Calculated properties

HfTiNi2 (R-3m, No. 166) | DFT-r2SCAN | V/N 15.0 Å³ per atom
(NH4)2SnF6 (P-3m1, No. 164) | r²SCAN+rVV10 | V/N 8.5 Å³ per atom
Na3Ce2PaSe6 (C2/m, No. 12) | r²SCAN+rVV10 | V/N 27.0 Å³ per atom
In3Al2As3Sb2 (R3m) | PET-OMat-S (machine-learned potential) | V/N 29.8 Å³ per atom
SrGaSn (P63/mmc, No. 194) | rev-vdW-DF2 | V/N 28.2 Å³ per atom [measured: volume = 27.91 Å³/atom (diffraction)]
C12H11F3N6 (P-1, No. 2) | r²SCAN+rVV10 | V/N 10.3 Å³ per atom
Cs3LaSc2S6 (Cm, No. 8) | PET-MAD-S 1.6+D3(BJ) (machine-learned potential) | V/N 27.7 Å³ per atom
CaGe2Al2 (P4/nmm, No. 129) | DFT-PBEsol | V/N 20.8 Å³ per atom [measured: CaGe2Al2 (P-3m1): volume = 21.68 Å³/atom (293 K, diffraction)]
CaLa2Ga3 (P4/mmm), -2.4% uniaxial strain along [001] | DFT-HSE06 | V/N 26.1 Å³ per atom
SrCe4S8 (C2/m, No. 12) | r²SCAN+rVV10 | V/N 30.8 Å³ per atom
La2Rh5InB2 (P4/mbm, No. 127) | DFT-r2SCAN | V/N 15.8 Å³ per atom
Tl5I5Br (C2/m, No. 12) | r²SCAN+rVV10 | V/N 41.0 Å³ per atom